Computed values

Calculations on Pb₃CdSe₄ [Pm3̄m] with r2SCAN+rVV10 yield a K0 of 57 GPa.
Calculations on Ca₃PtGa₃Sn₂ [P6̄2m] with DFT (r2SCAN) yield a K0 of 60 GPa.
With SevenNet-0 (machine-learned potential), we obtain for ScKF₄ [P4/mmm] a K0 of 70 GPa.
With r2SCAN+rVV10, we obtain for EuZn₂Sb₂ [P3̄m1] a K0 of 52 GPa.
Calculations on Ti₄Pt [R3̄m] with PET-MAD-S 1.6 (machine-learned potential) yield a K0 of 123 GPa.
In the lab, Ni (Fm-3m) shows a bulk modulus of 176 GPa (polycrystal, annealed, commercial purity). With DFT (r2SCAN), we obtain for γ-Ni a K0 of 219 GPa.
Calculations on ZrMnZn11 [C2/m] with DFT (r2SCAN) yield a K0 of 104 GPa.
With DFT (r2SCAN), we obtain for ScZrFe4 [F-43m] a K0 of 132 GPa.
With r2SCAN+U, we obtain for K₂MnU₃O₁₁ [R3̄c] a K0 of 103 GPa.
With DFT (r2SCAN), we obtain for La₂Ni₉Si [Cmmm] a K0 of 149 GPa.
Calculations on PrCrGe₃ [P6₃/mmc] with DFT (r2SCAN) yield a K0 of 81 GPa.
With DFT (r2SCAN), we obtain for ordered Ba₀.₂₅Sr₁.₇₅TiTcO₆ [P4/mmm] a K0 of 190 GPa.
Measurements on Li2S (Fm-3m) find a bulk modulus of 41 GPa. With PET-OMAD-S (machine-learned potential), we obtain for antifluorite Li₂S [Fm3̄m] a K0 of 38 GPa.
Calculations on HfSi2O6 [C2/c] with DFT (r2SCAN) yield a K0 of 106 GPa.
With r2SCAN+rVV10, we obtain for Mg₄MnBi₂Te₂ [P3m1] a K0 of 29 GPa.
Calculations on TaNb₂O₆ [P4₂/mnm] with DFT (r2SCAN) yield a K0 of 243 GPa.